Computed values

r2SCAN + SOC predicts that negative charge carriers (e⁻) in tetragonal neodymium oxytelluride (I4/mmm, #139) has a S (600 K, doping 1e+18 cm⁻³) of -766 μV/K, a S (600 K, doping 1e+19 cm⁻³) of -568 μV/K, a S (600 K, doping 1e+20 cm⁻³) of -369 μV/K and a S (600 K, doping 1e+21 cm⁻³) of -162 μV/K.
GW (G₀W₀@r2SCAN) predicts that triclinic C₁₀H₂F₄O₂S (P1̄, #2) (pressurized to 1 GPa) has a calculated smallest direct gap of 5.630 eV.
PBEsol+U gives trigonal MgLaNi₂P₂ (P3̄m1, #164) a DOS within ~0.2 eV of E_F of 0.479 states/eV per atom.
r2SCAN meta-GGA predicts that Heusler ScPd₂In (Fm3̄m, #225) has a formation energy of -0.9 eV atom⁻¹.
r2SCAN meta-GGA gives monoclinic Sc₃FeSi₃ (C2/m, #12) an electric field gradient V_zz at Fe of 2.91 ×10²¹ V/m² and a η_Q(Fe) of 0.04.
r2SCAN meta-GGA predicts that La4Pd2In5 (P2/m) has a real part of the dielectric constant at a wavelength of 633 nm of -4.8 and an imaginary part of the relative permittivity at 633 nm of 16.
r2SCAN with HSE06 band edges predicts that a Si-for-Al substitution in tetragonal Al₂CS (P4̄m2, #115) has a (+/0) level relative to the valence band maximum of 1.15 eV and a donor ionization energy (+/0) of 0.04 eV.
r2SCAN meta-GGA gives monoclinic Mg₂In₆Ga (C2/m, #12) a real part of the dielectric constant at a wavelength of 633 nm of -36 and an imaginary part of the relative permittivity at 633 nm of 20.
r2SCAN meta-GGA predicts that monoclinic Pd₈Au₂Al (C2/m, #12) has an electron-phonon resistivity at 300 K of 14 μΩ cm.
r2SCAN meta-GGA predicts that orthorhombic Sr₃CaSn₁₆ (Imm2, #44) has a Sn 5s electron count per atom (filled states) of 1.6, a tin 5s band centre (filled states only, Fermi level at zero) of -6.91 eV, a Sn 5p electron count per atom (filled states) of 2.7 and a tin 5p band centre (filled states only, Fermi level at zero) of -2.81 eV.
r2SCAN meta-GGA gives monoclinic La₂WO₆ (C2/c, #15) a volume per atom of 15 Å³ per atom. As measured, La2WO6 (Pmn21) has a volume of 15.04 Å³/atom (298 K, diffraction).
HSE06 hybrid DFT predicts that Na2HfSeO6 (R-3) has a calculated smallest direct gap of 4.111 eV.